{"compound": "RaBa₂Ac₂Sb₂Se₃", "space_group": "R3m", "method": "r²SCAN+rVV10", "volume [Å³ per atom]": 38.1}
{"compound": "Ba₂Ca₂Sb₂Te", "space_group": "P2₁2₁2₁", "method": "r²SCAN+rVV10", "net moment [μB per atom]": 0.00}
{"compound": "wurtzite magnesium selenide", "method": "PBEsol", "elastic constant C33 [GPa]": 67.70, "elastic constant C44 [GPa]": 13.69, "Poisson's ratio (Hill average)": 0.362, "longitudinal speed of sound in a polycrystal [km/s]": 4.518, "transverse speed of sound in a polycrystal [km/s]": 2.101, "elastic Debye temperature [K]": 237.3}
{"compound": "Li2MoReAl2", "space_group": "P4/nmm", "method": "r2SCAN", "shear modulus [GPa]": 46, "Young's modulus [GPa]": 107}
{"compound": "LiCdN", "space_group": "F-43m", "system": "on the lattice of LiZnN", "method": "B3LYP", "theoretical band gap [eV]": 1.43}
{"compound": "potassium cyanide", "space_group": "Imm2", "method": "r2SCAN", "density [g/cm³]": 1.59, "energy above competing phases [meV/atom]": 123, "cohesive energy [eV/atom]": 4.79, "expt.": "KCN (cubic, Fm-3m): density = 1.52 g/cm³ (298 K)"}
{"compound": "Sr₂MnO₄", "space_group": "I4/mmm", "method": "r²SCAN+U", "largest atomic moment [μB]": 2.55, "magnetisation [T]": 0.00, "lead of parallel spins over the best other order [meV per magnetic atom]": -57, "expt.": "ordered moment = 2.42 μB (K2NiF4 type, for Mn, along c, neutron diffraction)"}
{"compound": "PIN", "space_group": "R3", "method": "HSE06", "energy of formation [eV per atom]": -1.80}
{"compound": "CaZn2N2", "space_group": "P-3m1", "method": "DD-RSH-CAM with spin-orbit coupling", "theoretical band gap [eV]": 2.06, "expt.": "band gap = 1.98 eV (trigonal, isostructural to CaMg2N2, ceramic, 10 K, photoluminescence)"}
{"compound": "MgPdBr₆", "space_group": "R3", "method": "r²SCAN+rVV10", "density [g/cm³]": 4.63, "energy above competing phases [meV/atom]": -13, "cohesive energy [eV/atom]": 2.72}
{"compound": "β-elemental tin", "method": "PBEsol", "lowest optical phonon at the zone centre (negative if imaginary) [cm⁻¹]": 47.68}
{"compound": "CaMnTc2O6", "space_group": "Pmc21", "method": "r²SCAN+U", "density [g/cm³]": 5.75, "energy above competing phases [meV/atom]": 12}
{"compound": "CsFe2F7", "space_group": "Amm2", "method": "r²SCAN+U", "density [g/cm³]": 4.04, "energy above competing phases [meV/atom]": 3}
{"compound": "ZrFe₄As₂", "space_group": "P4₂/mnm", "system": "u: 6.6, double counting: fixed, kelvin: 600", "method": "PBEsol+DMFT at 600 K with U = 6.6 eV and a fixed double counting", "magnetic ions' share of the states at the poorer edge of the gap by DMFT, taken as 0 if there is no gap or a wide band sets it [%]": 0.0}
{"compound": "LiAl(SO4)2", "space_group": "P-4", "system": "compare: mixture", "method": "PBE", "band gap in PBE [eV]": 5.71}
{"compound": "AuTeCl₇", "space_group": "P1̄", "method": "r²SCAN+D4", "net moment [μB per atom]": 0.00}
{"compound": "AuCu3-type USn₃", "method": "r2SCAN", "largest atomic moment [μB]": 2.49, "magnetisation [T]": 0.00, "size of the spin polarisation at Fermi level [%]": 0.0, "lead of parallel spins over the best other order [meV per magnetic atom]": -109}
{"compound": "SrMoS₄", "space_group": "I4₁/a", "method": "r2SCAN", "energy of formation [eV per atom]": -1.13}
{"compound": "Sm₃SbO₇", "space_group": "Cmcm", "method": "r2SCAN", "energy of formation [eV per atom]": -3.17}
{"compound": "Ba₃Se₂F₂", "space_group": "R3̄m", "system": "point defect K_Ba", "method": "r²SCAN+rVV10, against HSE06's band edges", "defect's donor level, below the conduction-band bottom [eV]": 3.42, "defect's acceptor level, above the valence-band top [eV]": 0.67, "defect's deepest level, from the nearer band edge [eV]": 0.67}
{"compound": "PbGeTe₂", "space_group": "R3m", "method": "HSE06", "theoretical least direct gap [eV]": 1.14}
{"compound": "Ca₃Cr₂O₆", "space_group": "C2/m", "system": "double counting: following, kelvin: 600", "method": "PBEsol+DMFT at 600 K", "magnetic ions' share of the states at the poorer edge of the gap by DMFT, taken as 0 if there is no gap or a wide band sets it [%]": 79, "mean lasting moment of the Cr atoms by DMFT [μB]": 2.9}
{"compound": "Ag₂BiSbS₄", "space_group": "Imma", "method": "r²SCAN+D4", "density [g/cm³]": 6.51, "energy above competing phases [meV/atom]": 35}
{"compound": "TaCN3", "space_group": "R-3c", "method": "HSE06", "remark": "without LO-TO splitting", "top optical phonon [cm⁻¹]": 1280}